| Compound | Space group | System | Method | Remark | Result | experimental value |
|---|---|---|---|---|---|---|
| Be2Se4Si | I-4 | - | r²SCAN | - | density 4.28 g/cm³; energy above competing phases 56 meV/atom; cohesive energy 3.90 eV/atom | - |
| hcp Hf | P6_3/mmc | under an applied pressure of 4.5 GPa | GGA-PBEsol | - | bulk modulus 130 GPa | Hf (P63/mmc) at ambient pressure: bulk modulus 110.4 GPa (295 K, ultrasonic interferometry) |
| As2CaMg2 | P-3m1 | - | GGA-PBEsol | - | volume 23 Å³/atom | volume 23.26 Å³/atom (diffraction) |
| chalcopyrite As2CdSi | I-42d | gap: HSE06, wavelength: 589, thickness: 500 | r2SCAN+rVV10 | - | calculated Kane energy of the transition across the least direct gap 5.02 eV | - |
| BBiO3 | Cc | - | r2SCAN+rVV10 | - | density 7.04 g/cm³; energy above competing phases 17 meV/atom; cohesive energy 5.51 eV/atom | - |
| Br5CsK2Rb2 | Immm | - | r²SCAN | - | density 3.17 g/cm³; energy above competing phases 11 meV/atom; cohesive energy 3.04 eV/atom | - |
| IKO3 | Pna2_1 | - | r²SCAN | - | volume 18 Å³/atom | IKO3 (P1): volume 17.76 Å³/atom (diffraction) |
| AlCl3 | R-3c | - | GGA-PBEsol | - | shear modulus (Hill average) 34.42 GPa; Young's modulus (Hill average) 81.02 GPa; elastic constant C11 75.04 GPa; elastic constant C12 9.05 GPa; elastic constant C13 28.45 GPa | - |
| N2OSiTi | Cc | - | GGA-PBEsol | without LO-TO splitting | top optical phonon 948 cm-1 | - |
| Cs2NaSbSe4 | I-42m | - | a learned potential, harmonic, on a structure that the potential relaxed and DFT didn't | - | lowest optical phonon at Γ (negative if imaginary) by a learned potential 38 cm⁻¹; highest phonon at Γ without the LO shift by a learned potential 260 cm⁻¹; lowest phonon among the waves that double the cell (negative if imaginary) by a learned potential 7 cm⁻¹; most imaginary phonon (negative, or 0 if there is none) by a learned potential 0 cm⁻¹; top of the phonon spectrum by a learned potential 269 cm⁻¹; mean phonon frequency by a learned potential 113 cm⁻¹ | - |
| chalcopyrite AlCuSe2 | - | - | LDA | - | volume 21 Å³/atom | volume 21.54 Å³/atom (diffraction) |
| BHf2Pb2 | P-3m1 | - | r²SCAN | - | energy of formation -0.3 eV/atom | - |